First-principles data

Task: estimate the r2SCAN result for intermetallic MgZrRh₂ (Fm-3m).
Answer: formation energy -0.85 eV per atom

When Pt (Fm-3m) is measured, the volume is 15.08 Å³/atom (diffraction).
Task: estimate the r2SCAN result for Pt (Fm-3m).
Answer: volume 15.3 Å³ per atom

Task: estimate the r2SCAN result for CaCd₂P₂ (calcium cadmium phosphide) (P-3m1).
Answer: density-of-states mass of the electrons 0.18 mₑ, electron mass in the lightest direction 0.15 mₑ, electron mass in the heaviest direction 0.39 mₑ, electrons' distance to the next band at their edge 0.14 eV, density-of-states mass of the holes 0.92 mₑ and hole mass in the lightest direction 0.44 mₑ

Task: estimate the r2SCAN result for CaICl (P213).
Answer: theoretical band gap 4.98 eV

Task: estimate the r2SCAN result for intermetallic LaMn₃Ni₃ (P6₃/mmc).
Answer: density 7.34 g/cm³, energy above competing phases 88 meV/atom, cohesive energy 4.11 eV/atom and states at Fermi level 0.57 per eV per atom

Task: estimate the PET-OMat-S (machine-learned potential) result for CdZnS₂ (cadmium zinc sulfide) (Cm).
Answer: formation energy -0.72 eV per atom

Q: What does r2SCAN give for AgAl₅S₈ (silver aluminum sulfide) (F-43m)?
A: The formation energy is -1.12 eV per atom.

Q: What does PET-OMat-S+D3(BJ) (machine-learned potential) give for an ultrathin sheet of WSSe (R3m) (2 layers)?
A: The cleavage energy is 0.56 J/m².

Task: estimate the r2SCAN result for PbSc2Zr2O6 (I4/mmm).
Answer: density 6.24 g/cm³, energy above competing phases 91 meV/atom, cohesive energy 6.80 eV/atom and states at Fermi level 0.08 per eV per atom

Q: What does PBEsol give for HgZnSSe (R3m)?
A: The lowest optical phonon at the zone centre (negative if imaginary) is 30.82 cm⁻¹.

Task: estimate the SevenNet-0 (machine-learned potential) result for In2BiGaO6 (R3).
Answer: shear modulus (Hill average) 48.84 GPa, Young's modulus (Hill average) 130.2 GPa, elastic constant C11 230.8 GPa, elastic constant C12 128.4 GPa, elastic constant C13 81.79 GPa and elastic constant C33 159.5 GPa

Q: What does r2SCAN+rVV10 give for UMoO₄ (uranium molybdenum oxide) (P2/c)?
A: The density is 8.51 g/cm³, the energy above competing phases is 120 meV/atom and the cohesive energy is 6.71 eV/atom.